DFT results

1. Ba2CdWO6 [C2/m, no. 12]: r2SCAN energy above hull 0.0 meV/atom, cohesive energy 5.66 eV/atom, density 7.58 g/cm³, formation energy with spin-orbit coupling -2.637 eV/atom
2. PdCuAl2 [P4/mmm, no. 123]: r2SCAN electrons per atom (filled shells, Pd 4d) 9.4, band centre from the Fermi level (filled shells, Pd 4d) -4.56 eV, electrons per atom (filled shells, Cu 3d) 9.7, band centre from the Fermi level (filled shells, Cu 3d) -4.05 eV, electrons per atom (filled shells, Al 3p) 2.4, band centre from the Fermi level (filled shells, Al 3p) -4.49 eV
3. K2NaMoF6 [Fm-3m, no. 225]: r2SCAN+U electron effective mass 0.56 electron masses
4. Hf2TaNbC4 [Cmmm, no. 65]: PBEsol formation energy -0.85 eV per atom
5. Sr2OTe [P4/nmm]: r2SCAN+rVV10 gap slope with pressure -49.9 meV/GPa, theoretical gap slope with log volume 2.45 eV, theoretical least direct gap slope with log volume 2.45 eV, hydrostatic bulk modulus 49.1 GPa
6. MnTi2O6 (110) surface [P4_2/mnm, no. 136], on: cation, u: Mn 0: r2SCAN+U with 0 eV on Mn (remark: with the H2O split) adsorption energy of H2O on a metal or metalloid ion -1.74 eV
7. Ba3MgTaNbO9 [P3m1, no. 156], at 300 K: r2SCAN lattice thermal conductivity 5.1 W/(m K), isotopically pure lattice thermal conductivity 5.1 W/(m K), lattice thermal conductivity in 100 nm grains 3.6 W/(m K), lattice thermal diffusivity 2.1 mm²/s, isochoric heat capacity 2.44 MJ/(m³ K), heat capacity weighted anharmonic linewidth percent of frequency 1.9
8. α-Cd3As2 [I4_1/acd, no. 142]: PBEsol volume 25.2 Å³ per atom; vs expt.: volume 25.36 Å³/atom (100 K, diffraction)
9. Ba2RhZn2 [C2/m, no. 12]: r2SCAN formation energy -0.29 eV per atom
10. CaAuGa (100) surface [Pnma, no. 62]: r2SCAN surface energy 1.01 J/m²
11. CaCuAg [P2_1/c, no. 14]: r2SCAN elastic constant (C44) 25.3 GPa, elastic constant (C55) 26.3 GPa, elastic constant (C66) 14.5 GPa, elastic constant (C15) -6.2 GPa, elastic constant (C25) 3.8 GPa, elastic constant (C35) 2.3 GPa
12. HfRh3B [Pm-3m, no. 221]: r2SCAN mean phonon frequency (Hf) 98 cm-1, mean phonon frequency (Rh) 153 cm-1, mean phonon frequency (B) 604 cm-1
13. Zr3Pt4 [R-3, no. 148]: r2SCAN absorption of a small sphere in water (400 to 700 nm) 13 μm²/μm³, absorption of a small sphere in water (700 to 1350 nm) 4.8 μm²/μm³
14. tetragonal CeVO4 [I4_1/amd, no. 141]: r2SCAN+U isotropic shear modulus 37.3 GPa, isotropic Young's modulus 101 GPa, isotropic Poisson's ratio 0.352, elastic constant C11 201 GPa, elastic constant C12 33.8 GPa, elastic constant C13 73.8 GPa
15. Sc5HfRu6 [Immm]: r2SCAN mean Bader basin volume (Sc) 10.0 Å³, mean Bader basin volume (Hf) 13.2 Å³, mean Bader basin volume (Ru) 22.2 Å³
16. LaY4As5 (100) surface [C2/m, no. 12], 11.9 Å film: BLYP surface electron affinity 3.31 eV
17. Na2PtO2 [Immm], (011) surface: r2SCAN surface ionization energy 2.23 eV
18. Pb3CdSTe3 [Amm2, no. 38]: optB86b-vdW (remark: doubtful: it includes the strain energy of another functional's geometry) formation energy -0.41 eV per atom
19. Li2O [Fm-3m], O vacancy: r2SCAN with HSE06 band edges (remark: further charges may be stable) zero phonon line (hole capture at charge 0) 3.79 eV, relaxation energy (hole capture at charge 0) 0.98 eV, mean phonon energy (hole capture at charge 0) 78 meV, lower bound on the Huang Rhys factor (hole capture at charge 0) 12.6, classical barrier to nonradiative capture (hole capture at charge 0) 2.02 eV, emission peak if radiative (hole capture at charge 0) 2.81 eV
20. Cs4AsBr [C2/c, no. 15]: r2SCAN+rVV10 electron effective mass 0.27 electron masses
21. AgZn2GaO4 [I-42m], electrons: HSE06 + spin-orbit coupling Seebeck coefficient at 300 K (doping 1e+18 per cm³) -316 μV/K, Seebeck coefficient at 300 K (doping 1e+19 per cm³) -138 μV/K, Seebeck coefficient at 300 K (doping 1e+20 per cm³) -37 μV/K
22. Y2PtGe6 [Amm2]: r2SCAN mean Bader basin volume (Y) 15.7 Å³, mean Bader basin volume (Pt) 23.1 Å³, mean Bader basin volume (Ge) 21.1 Å³
23. Sb5Se5S2 [C2/m, no. 12]: r2SCAN+rVV10 magnetic moment 0.00 μB per atom
24. zinc blende GaN [F-43m, no. 216]: optB88-vdW TO phonon at Γ 523 cm⁻¹; vs expt.: zone-centre TO phonon 555 cm⁻¹ (zincblende, 298 K, Raman)